Computed values

GaFe3 (Immm, orthorhombic), [010] axis strained uniaxially by -1% by LDA (VWN) → net moment 1.65 μB per atom
PbTe (Cmcm, orthorhombic) by r2SCAN+rVV10 → electron mass (along b) 0.085 m_e, electron mass (along a) 0.66 m_e, electron mass (along c) 1.6 m_e [observed: PbTe (Fm-3m): electron mass = 0.22 m_e (300 K); PbTe (halite, Fm-3m): electron mass = 0.21 m_e (density-of-states)]
Al3NbZr4 (I4/mcm, tetragonal) by r2SCAN → volume 19.9 Å³ per atom
Al6Fe (Cmcm, orthorhombic) by r2SCAN → phonon energy below which half of the resistivity at 77 K lies 16 meV
Na2MnPd2O6 (C2/m) by r2SCAN+U → hole mass (at 6° from a) 3.5 m_e, hole mass (across that direction) 19 m_e
Ca4PdIn (C2/c) by r2SCAN → states at the Fermi level per eV per atom of its element (Ca 3d) 0.48, states at the Fermi level per eV per atom of its element (Pd 4d) 0.076, states at the Fermi level per eV per atom of its element (In 5s) 0.024, states at the Fermi level per eV per atom of its element (In 5p) 0.76
BeZn3Se4 (I-42m, tetragonal), Li substituting for Be, growth conditions most conducive to defect formation by r2SCAN with HSE06 band edges → formation energy with Fermi level in mid gap -0.13 eV
LiGaGeO4 (I-4) by r2SCAN → volume 12.5 Å³ per atom [observed: LiGaGeO4 (R-3): volume = 12.41 Å³/atom (diffraction)]
C9H11NO3S (P-1, triclinic) by r2SCAN+rVV10 → nearest neighbours (C–H) 1.08 Å, nearest neighbours (O–N) 1.22 Å, nearest neighbours (C–O) 1.44 Å, nearest neighbours (C–S) 1.82 Å
Sc4SnC2S (P-6m2) by r2SCAN → permittivity at 633 nm (ε1) 5.6, permittivity at 633 nm (ε2) 15
perovskite CsCaH3 (Pm-3m), at 300 K by r2SCAN → cubic forces at classical thermal displacements percent of harmonic 20, four phonon percent of heat carrying phonons scattering 11, tunnelling percent of conductivity 3
BaAgScS3 (P21/m) by HSE06 + spin-orbit coupling → undoped conductivity over relaxation time (900 K) 0.00019 ×10¹⁸ per Ω m s
HgScI3 (C2/m) by r2SCAN+rVV10 → energy of formation -1.05 eV per atom
K2SnCl4·H2O (Pnma, orthorhombic) by r2SCAN → distance to the next valence band 0.00 eV
Co4MnTa (F-43m, cubic) by r2SCAN → energy of formation -0.15 eV per atom
S (Cmcm, orthorhombic) by rVV10 (remark: doubtful: it relaxed to a cell whose proportions differ from the given one's by over 8%) → computed band gap 0.82 eV [observed: S (Fddd): band gap = 2.6 eV (300 K)]
SnGaPt2Ca (P4/nmm, tetragonal), 119Sn Mössbauer effect by r2SCAN → isomer shift against CaSnO3 or SnO2 (Sn) 1.63 mm/s, quadrupole splitting (Sn) 0.54 mm/s, field gradient Vzz (Sn) -6.52 ×10²¹ V/m², field gradient's asymmetry (Sn) 0.00
ordered GaSb0.75As0.25 (P-43m, cubic), vacancy on the Ga sublattice, growth conditions most conducive to defect formation by r2SCAN+rVV10 with HSE06 band edges (remark: further charges may be stable) → formation energy with Fermi level at valence band top (charge +1) 2.60 eV, formation energy with Fermi level at valence band top (charge 0) 2.45 eV, formation energy with Fermi level at valence band top (charge -1) 2.47 eV, formation energy with Fermi level at valence band top (charge -2) 2.68 eV, formation energy with Fermi level at valence band top (charge -3) 3.20 eV
AlK3S3 (C2/m, monoclinic) by HSE06 → computed band gap 4.03 eV
defect chalcopyrite Al2CdTe4, Cd-on-Al antisite defect, on the 2c site with fractional coordinates (0, 0.5, 0.25) by r2SCAN+rVV10 with HSE06 band edges (remark: further charges may be stable) → transition level above valence band (0/-1) 0.45 eV, transition level below conduction band (0/-1) 2.12 eV
BiLiS2 (R-3m, rhombohedral), -1.5% biaxial strain parallel to (0001) by r2SCAN+D4 → energy relative to the unstrained cell 3.553 meV/atom, mean in-plane stress, positive in tension -1.819 GPa
Bi2SrTe4 (R-3m, rhombohedral), (0001) surface plane, top layer Te, then Bi by r2SCAN+rVV10 → cleavage energy 18.5 meV/Å², tensile surface stress averaged over directions 0.2 N/m
Cr2MnZnO6 (R3, rhombohedral) by r2SCAN+U → highest phonon frequency 677 cm-1, mean phonon frequency 404 cm-1, Debye temperature of the mean phonon frequency 775 K, widest phonon gap 19 cm-1, zero point energy 75.1 meV/atom, isochoric specific heat at 298 K 0.563 J/(g K)
BiNi2TiO6 (R-3) by r2SCAN+U+rVV10 → energy of formation -1.82 eV per atom